Experiment gives KFeO2 (Pbca) a Néel temperature of 1000 K (roughly, by neutron diffraction, on a powder).
Task: estimate the r2SCAN+U fit to orders, Monte Carlo result for KFeO2 in Pna21 (transition: Néel).
Answer: antiferromagnetic ordering temperature T_N by total-energy mapping 786 K

Task: estimate the DFT-LDA result for PtCuBe2 in Fm-3m, No. 225.
Answer: net magnetic moment μ 0.00 μB per atom

Task: estimate the HSE06 hybrid DFT result for Ca2PCl in R-3m, No. 166.
Answer: calculated smallest direct gap 2.55 eV

Q: What does Stillinger-Weber (force field) give for Hg4SeS3 in P-43m, No. 215?
A: The V/N is 25.8 Å³/atom.

Q: What does G₀W₀@r2SCAN (with r2SCAN's spin-orbit coupling added) give for PbFCl-type CaBrF?
A: The calculated smallest direct gap from G0W0 with spin-orbit coupling is 8.01 eV and the calculated energy of the minimum direct gap above E_g in G₀W₀ with SO coupling is 0.00 eV.

Experimentally, SnS (Pnma) has a volume of 24.54 Å³/atom (diffraction).
Q: What does HSE06+D3 give for SnS in Pmn21?
A: The V/N is 24.7 Å³/atom.

Task: estimate the DFT (PBEsol) result for a neutral H interstitial in TiGeSi in Fdd2 (36-atom cell).
Answer: D(E) averaged from about 0.4 eV below to about 0.4 eV above E_F 0.331 states/eV per atom

Measurements on CuFeS2 (I-42d) find a formation enthalpy of -193.6 kJ/mol (298.15 K).
Task: estimate the r2SCAN+rVV10 result for CuFeS2 in P-4m2, No. 115.
Answer: ΔH_f -0.53 eV atom⁻¹

Q: What does DFT (PBE) give for CoAlCr2O6 in R3, No. 146?
A: The calculated smallest direct gap is 0.73 eV.

Q: What does r2SCAN meta-GGA give for Ba4S3 in Pm-3m, No. 221?
A: The V/N is 37.5 Å³/atom.

Task: estimate the BLYP result for NaCl-type HfC.
Answer: D(E) averaged from about 0.2 eV below to about 0.2 eV above E_F 0.139 states/eV per atom

Task: estimate the DFT (PBE) result for NaTl-type LiGa ((001) biaxial strain, ε = -1%).
Answer: lowest zone-center optical phonon frequency (negative if imaginary) 165.1 1/cm